formula  symmetry  system  method  remark  net spin moment [μ_B/atom]  experiment
HfULu₂O₈  I4̄  -  hybrid DFT (HSE06)  -  0.00  -
PbRb₂O₃  Cmc2₁  -  DFT (r2SCAN)  -  0.00  -
Ir₂RhNi₂  P3̄m1  -  DFT (r2SCAN)  -  0.32  -
GaMn₂VO₆  R3  +1.6% (0001) biaxial strain  DFT (PBEsol)  -  1.00  -
ilmenite NiTiO3  R-3  -  r²SCAN+U  -  0.00  saturation moment per atom 0.446 μB (in a saturating field, 1.5 K, pulsed-field magnetisation)
GaCoMn₂  F4̄3m  +1.2% (001) biaxial strain  rSCAN  -  1.99  GaCoMn2 (F-43m): net moment 0.512 μB/atom (at 2 K, by magnetometry, on a single crystal)
LaW8O24  I4/mmm  -  r²SCAN+U  -  0.00  -
WCeO₄Br  Pc  -  r²SCAN+U  -  0.14  -
NaSb₂Si₂O₆N  R32  -  DFT (r2SCAN)  -  0.00  -
FeF₄  Cmmm  -0.75% [100] uniaxial strain  LC-ωPBE  not the ground state  0.00  -
Fe₆HoGe₆  Cmcm  -  DFT (r2SCAN)  4f moments left out  0.00  -
Ru₃Mn  P6₃/mmc  -  OFR2  -  0.22  -